ordered In₀.₅Al₀.₅N (R3m, no. 160), biaxial ε_∥ = -1%, (0001) plane
functional: GGA-PBEsol
volume: 12.7 Å³ per atom

tetragonal strontium carbide (I4/mmm, no. 139)
functional: GGA-PBEsol
volume: 18.5 Å³ per atom
expt.: volume = 19.09 Å³/atom (diffraction)

Ag₂Au (R3̄m, no. 166)
functional: revPBE
volume: 18.5 Å³ per atom

W₈Os₂C₇ (R3̄m, no. 166)
functional: r²SCAN
volume: 11.2 Å³ per atom

hexagonal close-packed rhenium
functional: GGA-PBE
volume: 14.9 Å³ per atom
expt.: volume = 14.71 Å³/atom (diffraction)

cubic Rb₂KGaF₆
functional: r²SCAN
volume: 17.0 Å³ per atom

Zr₂TiCu₃ (P6₃/mmc, no. 194)
functional: GGA-PBEsol
volume: 15.5 Å³ per atom

CuAu-I-type GaAs₀.₅Sb₀.₅
functional: GGA-PBEsol
volume: 25.6 Å³ per atom

ScGaN2 (R-3m), +2% biaxial strain in the (0001) plane
functional: GGA-PBEsol
volume: 10.6 Å³ per atom

LaNi₃ (R3̄m, no. 166), under uniaxial strain of -1% in the [11̄00] direction
functional: PET-OMat-S (machine-learned potential)
volume: 15.2 Å³ per atom
expt.: unstrained LaNi3 (R-3m): volume = 15.56 Å³/atom (diffraction)

K2Ag2SnSe4 (P2/c)
functional: r2SCAN+rVV10
volume: 27.5 Å³ per atom
expt.: volume = 27.74 Å³/atom (diffraction)

Na₄CdS₃ (Imm2, no. 44)
functional: r²SCAN
volume: 24.4 Å³ per atom

RbSbO3 (Fd-3m)
functional: r²SCAN
volume: 15.0 Å³ per atom

face-centered cubic iridium
functional: TPSS
volume: 14.3 Å³ per atom
expt.: volume = 14.15 Å³/atom (diffraction)

CaMgMnN₂ (P2₁/m, no. 11)
functional: r²SCAN
volume: 12.8 Å³ per atom

NiGeS (Pmn2₁, no. 31)
functional: r²SCAN
volume: 15.2 Å³ per atom

NaBaCo₂O₄ (I4̄, no. 82)
functional: r2SCAN+U
volume: 14.3 Å³ per atom

KSn₂As₂ (C2/m, no. 12)
functional: r²SCAN
volume: 28.6 Å³ per atom

Ba₂PI (R3̄m, no. 166)
functional: BLYP+D3(BJ)
volume: 39.8 Å³ per atom

antiperovskite Ca₃PbO
functional: GGA-PBE
volume: 23.1 Å³ per atom
expt.: volume = 22.77 Å³/atom (diffraction)

ordered Cs₀.₅Rb₀.₅N₃ (P4/mbm, no. 127)
functional: r²SCAN
volume: 20.2 Å³ per atom

L10 PdAu
functional: DFT-LDA
volume: 15.4 Å³ per atom

ordered Al₀.₂₅Ga₀.₇₅P (P4̄3m, no. 215)
functional: r²SCAN
volume: 20.3 Å³ per atom

ThSnI₆ (P3̄1c, no. 163)
functional: r²SCAN
volume: 45.3 Å³ per atom

SrAlSiH (P3m1, no. 156)
functional: PET-MAD-S 1.6 (machine-learned potential)
volume: 19.0 Å³ per atom

LiBGeSe₄ (I4̄, no. 82)
functional: GGA-PBEsol
volume: 22.1 Å³ per atom

tetragonal Cu₃AsS₄
functional: PET-MAD-S 1.6 (machine-learned potential)
volume: 18.2 Å³ per atom
expt.: Cu3AsS4 (Pmn21): volume = 18.46 Å³/atom (diffraction)

Cs₂NbOCl₅ (I4mm, no. 107)
functional: r2SCAN+rVV10
volume: 28.9 Å³ per atom

NbIr (Pmma, no. 51)
functional: SevenNet-0 (machine-learned potential)
volume: 16.2 Å³ per atom
expt.: NbIr (P4/mmm): volume = 15.67 Å³/atom (diffraction)

AgAu(SeO4)2 (P1)
functional: r2SCAN+rVV10
volume: 14.2 Å³ per atom

CsAgBrCl₂ (I4/mmm, no. 139)
functional: r2SCAN+rVV10
volume: 28.1 Å³ per atom

trisodium phosphate (I4̄2m, no. 121)
functional: r²SCAN
volume: 12.7 Å³ per atom